First-principles data

LaYP2 (space group P4/mmm) by PET-OMAD-S (machine-learned potential) -> mean linear thermal expansion coefficient at 300 K 17.26 10⁻⁶/K, mean Grüneisen parameter at 300 K 2.378, heat capacity at constant pressure at 300 K 97.56 J/(mol K), entropy at 298.15 K 133.08 J/(mol K)
CuAgGa$_{2}$O$_{4}$ (space group P2/m, no. 10) by DFT-r2SCAN -> mean linear thermal expansion coefficient at 300 K 6.948 10⁻⁶/K, mean Grüneisen parameter at 300 K 1.186, heat capacity at constant pressure at 300 K 157.28 J/(mol K), entropy at 298.15 K 173.60 J/(mol K)
chalcopyrite MgSiAs$_{2}$ by DFT-r2SCAN -> mean linear thermal expansion coefficient at 300 K 4.407 10⁻⁶/K, mean Grüneisen parameter at 300 K 0.553, heat capacity at constant pressure at 300 K 88.72 J/(mol K), entropy at 298.15 K 113.12 J/(mol K)
wakefieldite (YVO$_{4}$) by DFT-PBEsol -> mean linear thermal expansion coefficient at 300 K 3.819 10⁻⁶/K, mean Grüneisen parameter at 300 K 0.665, heat capacity at constant pressure at 300 K 111.78 J/(mol K), entropy at 298.15 K 115.50 J/(mol K) [experiment: linear thermal expansion coefficient = 7.3 10⁻⁶/K, heat capacity = 104 J/(mol K) (single crystal, 300 K)]
Ru$_{3}$Pt (space group Pm$\bar{3}$m, no. 221) by DFT-r2SCAN -> mean linear thermal expansion coefficient at 300 K 7.804 10⁻⁶/K, mean Grüneisen parameter at 300 K 2.614, heat capacity at constant pressure at 300 K 99.24 J/(mol K), entropy at 298.15 K 131.12 J/(mol K)
ScTiAl$_{6}$ (space group Fm$\bar{3}$m, no. 225) by DFT-r2SCAN -> mean linear thermal expansion coefficient at 300 K 11.35 10⁻⁶/K, mean Grüneisen parameter at 300 K 1.571, heat capacity at constant pressure at 300 K 180.24 J/(mol K), entropy at 298.15 K 179.52 J/(mol K)
MgO (space group Fm-3m) by DFT-r2SCAN -> mean linear thermal expansion coefficient at 300 K 9.857 10⁻⁶/K, mean Grüneisen parameter at 300 K 1.551, heat capacity at constant pressure at 300 K 36.84 J/(mol K), entropy at 298.15 K 26.00 J/(mol K) [experiment: linear thermal expansion coefficient = 10.5 10⁻⁶/K (300 K, handbook value), Grüneisen parameter = 1.52 (295 K, from measured expansion), heat capacity = 35.4 J/(mol K) (cubic), standard entropy = 26.95 J/(mol K) (298 K, microcrystal)]
Nb$_{6}$PtAu (space group Pm$\bar{3}$, no. 200) by PET-OMAD-S (machine-learned potential) -> mean linear thermal expansion coefficient at 300 K 8.205 10⁻⁶/K, mean Grüneisen parameter at 300 K 1.986, heat capacity at constant pressure at 300 K 195.28 J/(mol K), entropy at 298.15 K 303.68 J/(mol K)
Zr2SiGeO8 (space group I-4m2) by DFT-PBEsol -> mean linear thermal expansion coefficient at 300 K 2.627 10⁻⁶/K, mean Grüneisen parameter at 300 K 0.640, heat capacity at constant pressure at 300 K 211.4 J/(mol K), entropy at 298.15 K 193.0 J/(mol K)
rock-salt YAs (space group Fm-3m) by DFT (LDA) -> mean linear thermal expansion coefficient at 300 K 9.290 10⁻⁶/K, mean Grüneisen parameter at 300 K 1.446, heat capacity at constant pressure at 300 K 47.88 J/(mol K), entropy at 298.15 K 65.80 J/(mol K)
ZrAl$_{3}$ (space group R$\bar{3}$m, no. 166) by DFT-PBEsol -> mean linear thermal expansion coefficient at 300 K 11.18 10⁻⁶/K, mean Grüneisen parameter at 300 K 1.647, heat capacity at constant pressure at 300 K 92.12 J/(mol K), entropy at 298.15 K 99.72 J/(mol K) [experiment: ZrAl3 (tetragonal, I4/mmm): linear thermal expansion coefficient = 12.1 10⁻⁶/K]
MgSe (space group Cmc2$_{1}$, no. 36) by DFT-r2SCAN -> mean linear thermal expansion coefficient at 300 K 5.244 10⁻⁶/K, mean Grüneisen parameter at 300 K 0.545, heat capacity at constant pressure at 300 K 45.96 J/(mol K), entropy at 298.15 K 64.44 J/(mol K) [experiment: MgSe (rock salt, Fm-3m): heat capacity = 47.98 J/(mol K) (298 K), standard entropy = 62.76 J/(mol K) (298 K)]
A15 Mo$_{3}$Pt by DFT-r2SCAN -> mean linear thermal expansion coefficient at 300 K 7.194 10⁻⁶/K, mean Grüneisen parameter at 300 K 2.362, heat capacity at constant pressure at 300 K 98.80 J/(mol K), entropy at 298.15 K 140.08 J/(mol K)
cubic TiAl$_{3}$ by PET-OMAD-S (machine-learned potential) -> mean linear thermal expansion coefficient at 300 K 10.67 10⁻⁶/K, mean Grüneisen parameter at 300 K 1.307, heat capacity at constant pressure at 300 K 89.88 J/(mol K), entropy at 298.15 K 94.64 J/(mol K) [experiment: TiAl3 (γ, I4/mmm): standard entropy = 94.6 J/(mol K) (298 K); TiAl3 (I4/mmm): linear thermal expansion coefficient = 10.65 10⁻⁶/K (293 to 1143 K), heat capacity = 90.48 J/(mol K) (powder, 298.15 K, adiabatic calorimetry)]
Cr3Si-type Mo$_{3}$Al by DFT-r2SCAN -> mean linear thermal expansion coefficient at 300 K 5.816 10⁻⁶/K, mean Grüneisen parameter at 300 K 1.677, heat capacity at constant pressure at 300 K 91.24 J/(mol K), entropy at 298.15 K 100.60 J/(mol K) [experiment: linear thermal expansion coefficient = 8 10⁻⁶/K (approximate)]
Cu$_{3}$TaS$_{2}$Te$_{2}$ (space group Cmm2, no. 35) by DFT-r2SCAN -> mean linear thermal expansion coefficient at 300 K 13.83 10⁻⁶/K, mean Grüneisen parameter at 300 K 0.978, heat capacity at constant pressure at 300 K 188.96 J/(mol K), entropy at 298.15 K 285.12 J/(mol K)